Computed values

Crystal & Symmetry & Case & Functional & Result & lab value \\
\hline
Os & P6$_3$/mmc, #194 & external pressure of 6 GPa & PBE & softest optical mode frequency at q = 0 (negative if unstable) 165.0 1/cm; mean linear expansion coefficient α at room temperature 4.708 ×10⁻⁶ K⁻¹; CTE perpendicular to c at room temperature 4.201 ×10⁻⁶ K⁻¹; c-axis coefficient of thermal expansion (CTE) at room temperature 5.721 ×10⁻⁶ K⁻¹; macroscopic Grüneisen parameter at room temperature 2.174; C$_P$(T = 300 K) 24.25 J/(mol K) & Os (P63/mmc) at ambient pressure: linear thermal expansion coefficient 5 10⁻⁶/K (at STP), heat capacity 24.7 J/(mol K) (300 K); Os (close-packed, P63/mmc) at ambient pressure: Grüneisen parameter 2; Os (hcp, P63/mmc) at ambient pressure: linear thermal expansion coefficient 4.9 10⁻⁶/K (in the basal plane); Os (hexagonal, P63/mmc) at ambient pressure: linear thermal expansion coefficient 5.8 10⁻⁶/K (along c, 298 K) \\
L10 CuAu & - & - & PET-OMAD-S (machine-learned potential) & softest optical mode frequency at q = 0 (negative if unstable) 145.4 1/cm; mean linear expansion coefficient α at room temperature 16.95 ×10⁻⁶ K⁻¹; macroscopic Grüneisen parameter at room temperature 2.770; C$_P$(T = 300 K) 50.32 J/(mol K); 298.15 K entropy 81.38 J/(mol K) & CuAu (phase not stated): heat capacity 11.9 cal/(mol K) (298.15 K); Cu0.5Au0.5 (alloy, Fm-3m): standard entropy 41.36 J/(mol K) (298.15 K, calorimetry 20-298 K); CuAu (ordered, face-centred tetragonal, P4/mmm): linear thermal expansion coefficient 13.3 10⁻⁶/K (293 K) \\
nickeline (NiAs) & - & - & PET-OMAD-S (machine-learned potential) & softest optical mode frequency at q = 0 (negative if unstable) 130.8 1/cm; mean linear expansion coefficient α at room temperature 13.02 ×10⁻⁶ K⁻¹; CTE perpendicular to c at room temperature 10.14 ×10⁻⁶ K⁻¹; c-axis coefficient of thermal expansion (CTE) at room temperature 18.79 ×10⁻⁶ K⁻¹; macroscopic Grüneisen parameter at room temperature 1.997; C$_P$(T = 300 K) 48.20 J/(mol K) & - \\
sulvanite Cu3NbTe4 & P-43m & - & PBEsol & softest optical mode frequency at q = 0 (negative if unstable) 65.31 1/cm; mean linear expansion coefficient α at room temperature 11.95 ×10⁻⁶ K⁻¹; macroscopic Grüneisen parameter at room temperature 0.833; C$_P$(T = 300 K) 192.56 J/(mol K); 298.15 K entropy 311.04 J/(mol K) & - \\
WC-type VN & - & - & PET-OMAD-S (machine-learned potential) & softest optical mode frequency at q = 0 (negative if unstable) 578.1 1/cm; mean linear expansion coefficient α at room temperature 5.580 ×10⁻⁶ K⁻¹; CTE perpendicular to c at room temperature 4.566 ×10⁻⁶ K⁻¹; c-axis coefficient of thermal expansion (CTE) at room temperature 7.610 ×10⁻⁶ K⁻¹; macroscopic Grüneisen parameter at room temperature 1.546; C$_P$(T = 300 K) 33.68 J/(mol K) & VN (Fm-3m): linear thermal expansion coefficient 8.1 10⁻⁶/K (293 to 1373 K, porosity 4.5%), heat capacity 9.08 cal/(mol K) (298.15 K, low-temperature calorimetry) \\
L21 InNi$_2$Zr & - & - & PET-OMAD-S (machine-learned potential) & softest optical mode frequency at q = 0 (negative if unstable) 109.4 1/cm; mean linear expansion coefficient α at room temperature 13.53 ×10⁻⁶ K⁻¹; macroscopic Grüneisen parameter at room temperature 2.223; C$_P$(T = 300 K) 98.28 J/(mol K); 298.15 K entropy 147.72 J/(mol K) & - \\
MgZnTe2 & P3m1 & - & PBEsol & softest optical mode frequency at q = 0 (negative if unstable) 36.59 1/cm; mean linear expansion coefficient α at room temperature 5.807 ×10⁻⁶ K⁻¹; CTE perpendicular to c at room temperature 7.780 ×10⁻⁶ K⁻¹; c-axis coefficient of thermal expansion (CTE) at room temperature 1.860 ×10⁻⁶ K⁻¹; macroscopic Grüneisen parameter at room temperature 0.566; C$_P$(T = 300 K) 95.28 J/(mol K) & - \\
SnNaAs & P6$_3$mc, #186 & - & PBEsol & softest optical mode frequency at q = 0 (negative if unstable) 33.84 1/cm; mean linear expansion coefficient α at room temperature 18.89 ×10⁻⁶ K⁻¹; CTE perpendicular to c at room temperature 13.83 ×10⁻⁶ K⁻¹; c-axis coefficient of thermal expansion (CTE) at room temperature 29.00 ×10⁻⁶ K⁻¹; macroscopic Grüneisen parameter at room temperature 1.086; C$_P$(T = 300 K) 73.59 J/(mol K) & - \\
Pd$_2$V & Immm, #71 & - & PET-OMAD-S (machine-learned potential) & softest optical mode frequency at q = 0 (negative if unstable) 138.1 1/cm; mean linear expansion coefficient α at room temperature 9.552 ×10⁻⁶ K⁻¹; macroscopic Grüneisen parameter at room temperature 2.161; C$_P$(T = 300 K) 71.58 J/(mol K); 298.15 K entropy 93.60 J/(mol K) & - \\
NiAs-type PtSn & P63/mmc & - & PBEsol & softest optical mode frequency at q = 0 (negative if unstable) 76.81 1/cm; mean linear expansion coefficient α at room temperature 9.398 ×10⁻⁶ K⁻¹; CTE perpendicular to c at room temperature 10.40 ×10⁻⁶ K⁻¹; c-axis coefficient of thermal expansion (CTE) at room temperature 7.387 ×10⁻⁶ K⁻¹; macroscopic Grüneisen parameter at room temperature 2.030; C$_P$(T = 300 K) 49.76 J/(mol K) & heat capacity 50.2 J/(mol K) (298.15 K) \\
BiTlS$_2$ & R-3m, #166 & - & PET-OMAD-S (machine-learned potential) & softest optical mode frequency at q = 0 (negative if unstable) 42.19 1/cm; mean linear expansion coefficient α at room temperature 24.32 ×10⁻⁶ K⁻¹; macroscopic Grüneisen parameter at room temperature 2.030; C$_P$(T = 300 K) 100.72 J/(mol K); 298.15 K entropy 181.40 J/(mol K) & - \\
epsilon-TiH2 & I4/mmm & at 12 GPa & LDA & softest optical mode frequency at q = 0 (negative if unstable) 1283 1/cm; mean linear expansion coefficient α at room temperature 3.732 ×10⁻⁶ K⁻¹; macroscopic Grüneisen parameter at room temperature 1.016; C$_P$(T = 300 K) 25.650 J/(mol K); 298.15 K entropy 24.669 J/(mol K) & TiH2 (Fm-3m) at ambient pressure: linear thermal expansion coefficient 12.53 10⁻⁶/K (powder, 303 to 673 K, in-situ EXAFS); TiH2 (I4/mmm) at ambient pressure: heat capacity 30.3 J/(mol K) (298.15 K), standard entropy 29.7 J/(mol K) (298.15 K) \\
TiS & P-6m2, #187 & - & PBEsol & softest optical mode frequency at q = 0 (negative if unstable) 345.6 1/cm; mean linear expansion coefficient α at room temperature 7.774 ×10⁻⁶ K⁻¹; CTE perpendicular to c at room temperature 8.296 ×10⁻⁶ K⁻¹; c-axis coefficient of thermal expansion (CTE) at room temperature 6.732 ×10⁻⁶ K⁻¹; macroscopic Grüneisen parameter at room temperature 1.465; C$_P$(T = 300 K) 42.74 J/(mol K) & TiS (P63/mmc): heat capacity 11.495 cal/(mol K) (298 K) \\
hexagonal La$_2$O$_3$ & P-3m1, #164 & external pressure of 4 GPa & PBEsol & softest optical mode frequency at q = 0 (negative if unstable) 109.5 1/cm; mean linear expansion coefficient α at room temperature 9.598 ×10⁻⁶ K⁻¹; macroscopic Grüneisen parameter at room temperature 1.653; C$_P$(T = 300 K) 107.90 J/(mol K); 298.15 K entropy 123.85 J/(mol K) & La2O3 (P-3m1) at ambient pressure: linear thermal expansion coefficient 11.9 10⁻⁶/K (298 to 1053 K), heat capacity 108.78 J/(mol K) (298 K), standard entropy 128.1 J/(mol K) (298 K) \\
ordered CdSe$_{0.5}$Te$_{0.5}$ & P-4m2, #115 & - & PBEsol & softest optical mode frequency at q = 0 (negative if unstable) 37.47 1/cm; mean linear expansion coefficient α at room temperature 4.562 ×10⁻⁶ K⁻¹; macroscopic Grüneisen parameter at room temperature 0.492; C$_P$(T = 300 K) 48.54 J/(mol K); 298.15 K entropy 91.06 J/(mol K) & - \\
antifluorite Na$_2$O & - & external pressure of 2.5 GPa & PBEsol & softest optical mode frequency at q = 0 (negative if unstable) 254.9 1/cm; mean linear expansion coefficient α at room temperature 21.41 ×10⁻⁶ K⁻¹; macroscopic Grüneisen parameter at room temperature 1.413; C$_P$(T = 300 K) 67.62 J/(mol K); 298.15 K entropy 70.80 J/(mol K) & Na2O (Fm-3m) at ambient pressure: heat capacity 69.1 J/(mol K) (298 K), standard entropy 75.1 J/(mol K) (298 K) \\
AgSrP & P6$_3$/mmc, #194 & - & PBEsol & softest optical mode frequency at q = 0 (negative if unstable) 79.14 1/cm; mean linear expansion coefficient α at room temperature 14.52 ×10⁻⁶ K⁻¹; CTE perpendicular to c at room temperature 12.48 ×10⁻⁶ K⁻¹; c-axis coefficient of thermal expansion (CTE) at room temperature 18.60 ×10⁻⁶ K⁻¹; macroscopic Grüneisen parameter at room temperature 1.503; C$_P$(T = 300 K) 72.54 J/(mol K) & - \\
InScYN$_3$ & P3m1, #156 & - & PET-OMAD-S (machine-learned potential) & softest optical mode frequency at q = 0 (negative if unstable) 107.4 1/cm; mean linear expansion coefficient α at room temperature 9.573 ×10⁻⁶ K⁻¹; CTE perpendicular to c at room temperature 10.03 ×10⁻⁶ K⁻¹; c-axis coefficient of thermal expansion (CTE) at room temperature 8.665 ×10⁻⁶ K⁻¹; macroscopic Grüneisen parameter at room temperature 1.891; C$_P$(T = 300 K) 124.38 J/(mol K) & - \\
1T-PdTe$_2$ & - & - & PET-OMAD-S (machine-learned potential) & softest optical mode frequency at q = 0 (negative if unstable) 70.78 1/cm; mean linear expansion coefficient α at room temperature 13.16 ×10⁻⁶ K⁻¹; macroscopic Grüneisen parameter at room temperature 1.744; C$_P$(T = 300 K) 74.16 J/(mol K); 298.15 K entropy 125.43 J/(mol K) & linear thermal expansion coefficient 12 10⁻⁶/K (Cd(OH)2 (C6) type, along a, 293 to 847 K, high-temperature X-ray diffraction), heat capacity 76.74 J/(mol K) (300.74 K), standard entropy 126.6 J/(mol K) (merenskyite, 298.15 K) \\
pyrite FeS$_2$ & Pa-3, #205 & external pressure of 15 GPa & PBEsol & softest optical mode frequency at q = 0 (negative if unstable) 238.2 1/cm; mean linear expansion coefficient α at room temperature 4.854 ×10⁻⁶ K⁻¹; macroscopic Grüneisen parameter at room temperature 1.358; C$_P$(T = 300 K) 57.69 J/(mol K); 298.15 K entropy 43.92 J/(mol K) & FeS2 (Pa-3) at ambient pressure: Grüneisen parameter 1.47 (derived from expansion, compressibility and heat capacity); FeS2 (pyrite, Pa-3) at ambient pressure: linear thermal expansion coefficient 9.13 10⁻⁶/K (313 K), heat capacity 62.2 J/(mol K) (298.15 K), standard entropy 53 J/(mol K) (298 K) \\
Al$_3$Ag & P4/mmm, #123 & - & PET-OMAD-S (machine-learned potential) & softest optical mode frequency at q = 0 (negative if unstable) 79.46 1/cm; mean linear expansion coefficient α at room temperature 19.97 ×10⁻⁶ K⁻¹; CTE perpendicular to c at room temperature 22.00 ×10⁻⁶ K⁻¹; c-axis coefficient of thermal expansion (CTE) at room temperature 15.90 ×10⁻⁶ K⁻¹; macroscopic Grüneisen parameter at room temperature 2.264; C$_P$(T = 300 K) 96.52 J/(mol K) & - \\
L12 Ir$_3$Zr & Pm-3m, #221 & - & PBEsol & softest optical mode frequency at q = 0 (negative if unstable) 142.4 1/cm; mean linear expansion coefficient α at room temperature 6.585 ×10⁻⁶ K⁻¹; macroscopic Grüneisen parameter at room temperature 2.242; C$_P$(T = 300 K) 98.28 J/(mol K); 298.15 K entropy 137.60 J/(mol K) & - \\
rutile SnO$_2$ & P4$_2$/mnm, #136 & starting from orthorhombic Pnnm & PET-OMAD-S (machine-learned potential) & softest optical mode frequency at q = 0 (negative if unstable) 49.03 1/cm; mean linear expansion coefficient α at room temperature 3.764 ×10⁻⁶ K⁻¹; CTE perpendicular to c at room temperature 4.376 ×10⁻⁶ K⁻¹; c-axis coefficient of thermal expansion (CTE) at room temperature 2.541 ×10⁻⁶ K⁻¹; macroscopic Grüneisen parameter at room temperature 0.782; C$_P$(T = 300 K) 56.85 J/(mol K) & linear thermal expansion coefficient 3.53 10⁻⁶/K, linear thermal expansion coefficient 4 10⁻⁶/K (in the basal plane, 295 K), linear thermal expansion coefficient 3.7 10⁻⁶/K (along c, 295 K), Grüneisen parameter 0.88, heat capacity 52.6 J/(mol K) (cassiterite, 298.15 K) \\
HgCdSe2 & R3m & - & PBEsol & softest optical mode frequency at q = 0 (negative if unstable) 25.31 1/cm; mean linear expansion coefficient α at room temperature 3.716 ×10⁻⁶ K⁻¹; macroscopic Grüneisen parameter at room temperature 0.412; C$_P$(T = 300 K) 96.80 J/(mol K); 298.15 K entropy 184.84 J/(mol K) & - \\
antifluorite Na$_2$Se & - & - & PET-OMAD-S (machine-learned potential) & softest optical mode frequency at q = 0 (negative if unstable) 154.6 1/cm; mean linear expansion coefficient α at room temperature 31.48 ×10⁻⁶ K⁻¹; macroscopic Grüneisen parameter at room temperature 1.461; C$_P$(T = 300 K) 75.00 J/(mol K); 298.15 K entropy 113.52 J/(mol K) & - \\
D022 Al$_3$Nb & I4/mmm, #139 & - & PBEsol & softest optical mode frequency at q = 0 (negative if unstable) 174.4 1/cm; mean linear expansion coefficient α at room temperature 8.724 ×10⁻⁶ K⁻¹; CTE perpendicular to c at room temperature 8.167 ×10⁻⁶ K⁻¹; c-axis coefficient of thermal expansion (CTE) at room temperature 9.837 ×10⁻⁶ K⁻¹; macroscopic Grüneisen parameter at room temperature 1.509; C$_P$(T = 300 K) 88.48 J/(mol K) & - \\
ordered Zr$_{0.5}$Hf$_{0.5}$N & R-3m, #166 & - & PBEsol & softest optical mode frequency at q = 0 (negative if unstable) 144.9 1/cm; mean linear expansion coefficient α at room temperature 6.015 ×10⁻⁶ K⁻¹; CTE perpendicular to c at room temperature 6.235 ×10⁻⁶ K⁻¹; c-axis coefficient of thermal expansion (CTE) at room temperature 5.573 ×10⁻⁶ K⁻¹; macroscopic Grüneisen parameter at room temperature 1.764; C$_P$(T = 300 K) 40.08 J/(mol K) & - \\
wurtzite AlAs & P6$_3$mc, #186 & - & PET-OMAD-S (machine-learned potential) & softest optical mode frequency at q = 0 (negative if unstable) 63.19 1/cm; mean linear expansion coefficient α at room temperature 2.341 ×10⁻⁶ K⁻¹; CTE perpendicular to c at room temperature 3.691 ×10⁻⁶ K⁻¹; c-axis coefficient of thermal expansion (CTE) at room temperature -0.358 ×10⁻⁶ K⁻¹; macroscopic Grüneisen parameter at room temperature 0.305; C$_P$(T = 300 K) 44.36 J/(mol K) & AlAs (F-43m): Grüneisen parameter 0.66 (high-temperature value, thermal expansion), heat capacity 43.2 J/(mol K) (300 K, handbook value); AlAs (sphalerite, F-43m): linear thermal expansion coefficient 5.2 10⁻⁶/K (300 to 1100 K, mean, from lattice parameter data); AlAs (zincblende, F-43m): linear thermal expansion coefficient 5.3 10⁻⁶/K (293 to 1273 K, nominal 20-1000 C mean, from bond distances) \\
TaAu & P4/mmm, #123 & - & PBEsol & softest optical mode frequency at q = 0 (negative if unstable) 108.5 1/cm; mean linear expansion coefficient α at room temperature 8.630 ×10⁻⁶ K⁻¹; CTE perpendicular to c at room temperature 8.931 ×10⁻⁶ K⁻¹; c-axis coefficient of thermal expansion (CTE) at room temperature 8.030 ×10⁻⁶ K⁻¹; macroscopic Grüneisen parameter at room temperature 2.334; C$_P$(T = 300 K) 50.54 J/(mol K) & - \\
InCuTe$_2$ & I-42d, #122 & external pressure of 1.5 GPa & PBEsol & softest optical mode frequency at q = 0 (negative if unstable) 45.09 1/cm; mean linear expansion coefficient α at room temperature 5.537 ×10⁻⁶ K⁻¹; macroscopic Grüneisen parameter at room temperature 0.685; C$_P$(T = 300 K) 96.72 J/(mol K); 298.15 K entropy 171.32 J/(mol K) & InCuTe2 (I-42d) at ambient pressure: linear thermal expansion coefficient 9.29 10⁻⁶/K (300 K, quoted from Novikova), standard entropy 180.8 J/(mol K) (298 K, integrated from measured Cp, low-temperature calorimetry) \\
chalcopyrite GaCuSe$_2$ & - & - & PBEsol & softest optical mode frequency at q = 0 (negative if unstable) 63.82 1/cm; mean linear expansion coefficient α at room temperature 7.801 ×10⁻⁶ K⁻¹; macroscopic Grüneisen parameter at room temperature 0.901; C$_P$(T = 300 K) 95.00 J/(mol K); 298.15 K entropy 144.84 J/(mol K) & linear thermal expansion coefficient 5.2 10⁻⁶/K (chalcopyrite, along c, 300 to 670 K) \\
Hf2TiC2N & P-3m1 & - & PBEsol & softest optical mode frequency at q = 0 (negative if unstable) 107.4 1/cm; mean linear expansion coefficient α at room temperature 5.632 ×10⁻⁶ K⁻¹; CTE perpendicular to c at room temperature 5.728 ×10⁻⁶ K⁻¹; c-axis coefficient of thermal expansion (CTE) at room temperature 5.441 ×10⁻⁶ K⁻¹; macroscopic Grüneisen parameter at room temperature 1.622; C$_P$(T = 300 K) 112.38 J/(mol K) & - \\